First-principles data

Zr₂Rh₅Ir (space group Pbam, #55)
functional: r²SCAN
shear modulus: 128 GPa
modulus of elasticity in tension: 326 GPa
Poisson's ratio σ: 0.27
D_calc: 12.1 g/cm3
modulus of hydrostatic compression: 240 GPa
A^U: 0.42

RbBa₃Te₃Br (space group P4/mmm, #123)
functional: r2SCAN+rVV10
shear modulus: 15 GPa
modulus of elasticity in tension: 38 GPa

MgNi3B2 (space group P6422)
functional: r²SCAN
shear modulus: 97.1 GPa
modulus of elasticity in tension: 252 GPa
Poisson's ratio σ: 0.30
D_calc: 6.26 g/cm3
modulus of hydrostatic compression: 208 GPa
A^U: 0.68

CoMnO₃(OH) (space group Pm, #6)
functional: r2SCAN+rVV10
shear modulus: 146 GPa
modulus of elasticity in tension: 358 GPa

Ba4CaMg (space group P4/mmm)
functional: r²SCAN
shear modulus: 6.7 GPa
modulus of elasticity in tension: 16.7 GPa
Poisson's ratio σ: 0.25
D_calc: 3.11 g/cm3
modulus of hydrostatic compression: 10.9 GPa
A^U: 1.6

TiCo₈ (space group I4/mmm, #139)
functional: r²SCAN
shear modulus: 86.1 GPa
modulus of elasticity in tension: 225 GPa
Poisson's ratio σ: 0.31
D_calc: 8.51 g/cm3
modulus of hydrostatic compression: 195 GPa
A^U: 1.5

Ti₂VO₄ (space group P1, #1)
functional: r2SCAN+U
shear modulus: 73 GPa
modulus of elasticity in tension: 191 GPa

IrAl₃₁Sb₈As₂₄ (space group R3m, #160)
functional: r2SCAN+rVV10
shear modulus: 38 GPa
modulus of elasticity in tension: 98 GPa

C₁₀H₂₆O₆P₂Sn (space group P1̄, #2)
functional: r2SCAN+rVV10
shear modulus: 6.0 GPa
modulus of elasticity in tension: 15.4 GPa
Poisson's ratio σ: 0.27
D_calc: 1.73 g/cm3
modulus of hydrostatic compression: 10.4 GPa
A^U: 3.9

GaAlSb₂ (space group P4̄m2, #115)
functional: r2SCAN+rVV10
shear modulus: 33.4 GPa
modulus of elasticity in tension: 83.6 GPa
Poisson's ratio σ: 0.25
D_calc: 4.90 g/cm3
modulus of hydrostatic compression: 56.6 GPa
A^U: 0.44

vanadium(IV) oxide (VO₂) (space group C2/c, #15)
functional: r2SCAN+U
shear modulus: 69.1 GPa
modulus of elasticity in tension: 175 GPa
Poisson's ratio σ: 0.27
D_calc: 4.06 g/cm3
modulus of hydrostatic compression: 118 GPa
A^U: 0.55
expt.: VO2 (P21/c): density = 4.65 g/cm³ (specific gravity); VO2 (monoclinic M1, P21/c): bulk modulus = 213 GPa (300 K, high-pressure powder XRD)

BaSrCu2Sn4 (space group Amm2)
functional: r²SCAN
shear modulus: 29.4 GPa
modulus of elasticity in tension: 74.2 GPa
Poisson's ratio σ: 0.26
D_calc: 6.49 g/cm3
modulus of hydrostatic compression: 51.1 GPa
A^U: 0.40

NaBiHf₂O₆ (space group R3, #146)
functional: r²SCAN
shear modulus: 72 GPa
modulus of elasticity in tension: 181 GPa

AgRhS₂ (space group P2₁/m, #11)
functional: r²SCAN
shear modulus: 25 GPa
modulus of elasticity in tension: 70 GPa

Cs2SeF6 (space group P-3m1)
functional: r²SCAN
shear modulus: 11.8 GPa
modulus of elasticity in tension: 30.5 GPa
Poisson's ratio σ: 0.29
D_calc: 4.45 g/cm3
modulus of hydrostatic compression: 23.7 GPa
A^U: 0.46

CaThBr6 (space group Pmma)
functional: r2SCAN+rVV10
shear modulus: 12.2 GPa
modulus of elasticity in tension: 31.7 GPa
Poisson's ratio σ: 0.30
D_calc: 5.38 g/cm3
modulus of hydrostatic compression: 22.1 GPa
A^U: 1.9